DFT results

According to GW (G₀W₀@PBEsol), the lithium zirconium nitride Li2ZrN2 (P-3m1) (+1% uniaxial strain along [11-20]) has a calculated band-gap energy of 2.65 eV.
At the G0W0 with spin-orbit coupling level, SnTlIF2 (Cm) shows a calculated band-gap energy of 3.91 eV.
At the DFT-r2SCAN level, Li2CoGa4 intermetallic (P4/mmm) shows a calculated band-gap energy of 0.00 eV.
According to DFT-r2SCAN, Li4Na2Br3Cl3 (P3m1) has a calculated band-gap energy of 3.12 eV.
According to DFT-r2SCAN, Na2AgAsI6 (R-3) has a calculated band-gap energy of 1.68 eV.
According to HSE06@PBE, ordered Mg0.25Zn0.75O (I-42m) (+1.5% biaxial strain in the (100) plane) has a calculated band-gap energy of 2.92 eV. When Mg0.25Zn0.75O (alloy, P63mc) is measured, the band gap is 3.83 eV (film, optical absorption).
According to DFT-HSE06, ZrPtSe2S2 (P-3m1) has a calculated band-gap energy of 0.74 eV.
At the DFT-HSE06 level, HgCuSI (Pmc2_1) shows a calculated band-gap energy of 1.61 eV.
According to HSE06+D3(BJ), rutile SnO2 (P4_2/mnm) has a calculated band-gap energy of 2.76 eV. In experiments on it, the band gap is 3.5 eV (n-type electrode).
At the DFT-HSE06 level, MoTeO6 (R-3) shows a calculated band-gap energy of 2.92 eV.
According to GW (G₀W₀@r²SCAN), the tantalum niobium nitride Ta2NbN5 (Cmcm) (start: r²SCAN) has a calculated band-gap energy of 1.86 eV.
According to PBE+D3(BJ), GeC (R-3m) (+2.4% biaxial strain in the (0001) plane) has a calculated band-gap energy of 0.70 eV.
At the PBE0@PBE level, rhombohedral LaAlO3 (R-3c) (+1% biaxial strain in the (0001) plane) shows a calculated band-gap energy of 6.75 eV. Experimentally, unstrained LaAlO3 (perovskite, R-3c) has a band gap of 5.6 eV.
According to DFT-r2SCAN, the strontium iron scandium oxide Sr3Fe2ScO8 (P4/mmm) has a calculated band-gap energy of 0.00 eV.
According to DFT-PBEsol, Nb2Mo3 intermetallic (R-3m) has a calculated band-gap energy of 0.00 eV.
At the r²SCAN+rVV10 level, AgHgSbSe3 (Cmc21) shows a calculated band-gap energy of 0.60 eV.